First-principles data

- NiPdZn10 (Imm2), +0.75% uniaxial strain along [010]: PBEsol+DMFT electronic heat capacity coefficient γ 8.60 mJ/(mol K²)
- monoclinic Sc4PdPt5 (#12): r²SCAN energy above hull 38 meV/atom, cohesive energy 6.04 eV/atom, states at Fermi level 0.52 per eV per atom, unenhanced Sommerfeld coefficient 12.3 mJ/(mol K²), density 11.86 g/cm³, formation energy with spin-orbit coupling -1.151 eV/atom
- monoclinic Sc5Te8 (#12): r2SCAN+rVV10 energy above hull 29 meV/atom, cohesive energy 4.52 eV/atom, states at Fermi level 0.28 per eV per atom, unenhanced Sommerfeld coefficient 8.7 mJ/(mol K²), density 5.28 g/cm³, formation energy with spin-orbit coupling -1.356 eV/atom
- monoclinic Sr2CuZn2 (#12): r²SCAN energy above hull 27 meV/atom, cohesive energy 2.24 eV/atom, states at Fermi level 0.58 per eV per atom, unenhanced Sommerfeld coefficient 6.80 mJ/(mol K²), density 4.61 g/cm³
- monoclinic Ta2Ni2Zn3 (#12): PBEsol+DMFT electronic heat capacity coefficient γ 10.262 mJ/(mol K²)
- cubic Cr (chromium) (#229): r²SCAN vibrational entropy (50 K) 0.6 J/(mol K), vibrational entropy (100 K) 4.5 J/(mol K), vibrational entropy (200 K) 15.2 J/(mol K), vibrational entropy (298 K) 23.7 J/(mol K), vibrational entropy (600 K) 40.1 J/(mol K), vibrational entropy (1000 K) 52.6 J/(mol K); vs experiment: standard entropy = 23.8 J/(mol K) (298.15 K, evaluated compilation)
- U2RhIn8 (P4/mmm): r²SCAN energy above hull 0.0 meV/atom, cohesive energy 3.61 eV/atom, states at Fermi level 0.41 per eV per atom, unenhanced Sommerfeld coefficient 10.4 mJ/(mol K²), density 9.49 g/cm³, formation energy with spin-orbit coupling -0.376 eV/atom; vs experiment: Sommerfeld coefficient = 94.1 mJ/(mol K²) (in the antiferromagnetic state, from 1 to 10 K, by specific heat, on a single crystal)
- monoclinic PdAg2Sn4 (#12): r²SCAN energy above hull 64 meV/atom, cohesive energy 3.35 eV/atom, states at Fermi level 0.36 per eV per atom, unenhanced Sommerfeld coefficient 5.95 mJ/(mol K²), density 8.42 g/cm³, formation energy with spin-orbit coupling -0.077 eV/atom
- amorphous W0.64N0.36: r²SCAN (remark: a learned potential made the glass) vibrational entropy at 300 K 3.24 k_B per atom, zero-point energy 53.2 meV/atom
- trigonal CaMg2Sb2 (#164): PET-OMAD-S (machine-learned potential) lowest optical phonon at the zone centre (negative if imaginary) 77.17 cm⁻¹, mean linear thermal expansion coefficient at 300 K 16.16 10⁻⁶/K, thermal expansion coefficient across the c axis at 300 K 10.72 10⁻⁶/K, thermal expansion coefficient along the c axis at 300 K 27.03 10⁻⁶/K, mean Grüneisen parameter at 300 K 1.356, heat capacity at constant pressure at 300 K 120.70 J/(mol K)
- L10 CoPt (#123), (001) biaxial strain, ε = -1.5%: PBEsol+DMFT electronic heat capacity coefficient γ 33.08 mJ/(mol K²)
- La2AsI2 (P-3m1): r2SCAN+rVV10, harmonic, at constant volume harmonic heat capacity at 298 K by r2SCAN 121.5 J/(mol K)